r2SCAN meta-GGA run on triclinic PbBiO5P (No. 2), at 300 kelvin finished: lattice thermal conductivity (a) = 1.2 W/(m K), lattice thermal conductivity (b) = 1.2 W/(m K), lattice thermal conductivity (c) = 1.5 W/(m K)
r2SCAN meta-GGA run on BiRh3O6 (Cmmm), at 600 K finished: cubic forces at classical thermal displacements percent of harmonic = 18, four phonon percent of heat carrying phonons scattering = 13, tunnelling percent of conductivity = 4
r2SCAN meta-GGA run on monoclinic Y2ON (No. 15) finished: resistivity times mean free path along worst axis = 16.0 ×10⁻¹⁶ Ω m²
r2SCAN meta-GGA run on orthorhombic IrLaSb (No. 62), Ir-193 Moessbauer spectrometry finished: isomer shift against Ir metal (Ir) = -0.14 mm/s
r2SCAN meta-GGA run on monoclinic Zn2Sr3Ge4 (No. 12) finished: shear modulus = 40.0 GPa, Young's modulus = 95.6 GPa, Poisson ratio = 0.20, density = 5.14 g/cm³, hydrostatic bulk modulus = 50.8 GPa, universal anisotropy index = 0.25
HSE06 hybrid DFT run on VRuBi (P4/nmm) finished: theoretical band gap = 0.0 eV
HSE06 + spin-orbit coupling run on orthorhombic SnPdS (No. 29) finished: undoped Seebeck coefficient (300 K) = -256 μV/K, undoped Seebeck coefficient (600 K) = -125 μV/K, undoped Seebeck coefficient (900 K) = -89 μV/K
WC run on rhombohedral Al3Ga2In2P7 (No. 160) finished: volume = 22 Å³/atom
r2SCAN+U+rVV10 run on Sr3MnBr8 (C222) finished: mean Bader basin volume (Sr) = 19.5 Å³, mean Bader basin volume (Mn) = 12.6 Å³, mean Bader basin volume (Br) = 43.6 Å³
r2SCAN + spin-orbit coupling run on AgCu2PS4 (I-42m) finished: undoped Seebeck coefficient (a, 900 K) = -372 μV/K, undoped Seebeck coefficient (c, 900 K) = -253 μV/K
r2SCAN meta-GGA run on orthorhombic Nb2Hf (No. 65), constrained to the TaNb2 lattice finished: lowest optical phonon at the zone centre (negative if imaginary) = 80.30 cm⁻¹
r2SCAN meta-GGA run on monoclinic NpLa3Sr2N6 (No. 12) finished: theoretical band gap = 0.4 eV
r2SCAN with HSE06 band edges run on Ag2PSe3 (P212121), I on Se's site, site 4a at 0.21 0.88 0.74 finished: zero phonon line (hole capture at charge -1) = 0.99 eV, relaxation energy (hole capture at charge -1) = 0.24 eV, mean phonon energy (hole capture at charge -1) = 19 meV, lower bound on the Huang Rhys factor (hole capture at charge -1) = 12.6, classical barrier to nonradiative capture (hole capture at charge -1) = 0.58 eV, emission peak if radiative (hole capture at charge -1) = 0.75 eV
HSE06 hybrid DFT run on perovskite MgGeO3 finished: theoretical smallest direct gap = 4.985 eV; vs expt.: MgGeO3 (Pbca): optical gap = 5.68 eV (polycrystal, 295 K, diffuse reflectance)
r2SCAN meta-GGA run on CaAsP (C2) (remark: signs depend on the cell's orientation) finished: Pockels coefficient (r63) = 0.93 pm/V, Pockels coefficient (r22) = -0.87 pm/V, Pockels coefficient (r12) = -0.79 pm/V, Pockels coefficient (r61) = -0.65 pm/V, Pockels coefficient (r32) = 0.36 pm/V, Pockels coefficient (r41) = 0.17 pm/V
r2SCAN meta-GGA run on wolframite-type TaGaO4, biaxially strained by -1.2% in the (001) plane finished: lowest optical phonon at the zone centre (negative if imaginary) = 117.5 cm⁻¹
r2SCAN meta-GGA run on La2Ag2In3 (Cmcm) finished: mean Bader charge (La) = 1.44 e, mean Bader charge (Ag) = -0.58 e, mean Bader charge (In) = -0.58 e
mTASK run on Te2Se, sheet, two layers, turned 180°, Te over Se (remark: doubtful) finished: electron affinity = 5.0 eV
HSE06 hybrid DFT run on Cs2MgCdP2 (P-4m2) finished: theoretical band gap = 1.5 eV
rVV10 run on SrCrO4 (P21/c) finished: theoretical least direct gap = 2.67 eV
HSEsol run on rocksalt ScS (No. 225), under uniaxial strain of +3.6% in the [110] direction, other dimensions fixed finished: density of states within about 0.2 eV of the Fermi level = 0.419 states/eV per atom, mean Fermi velocity = 8.911 10⁵ m/s, energy relative to the unstrained cell = 12.96 meV/atom, uniaxial stress, positive in tension = 6.322 GPa
r2SCAN meta-GGA run on tetragonal Mg2Ag3F7 (No. 139) (remark: has imaginary modes) finished: most imaginary phonon frequency = -108 cm-1, highest phonon frequency = 600 cm-1, highest longitudinal phonon frequency at gamma = 600 cm-1
derived from diffusion Monte Carlo on cohesion (with LDA's fixed nodes) and from the RPA on formation and cohesion (on r2SCAN's orbitals) run on orthorhombic MgBa3O4 (No. 38) finished: shortfall of the RPA's cohesive energy = 0.15 eV per atom
r2SCAN meta-GGA run on monoclinic IrRh2La3 (No. 12) finished: resistivity times mean free path along worst axis = 32.4 ×10⁻¹⁶ Ω m²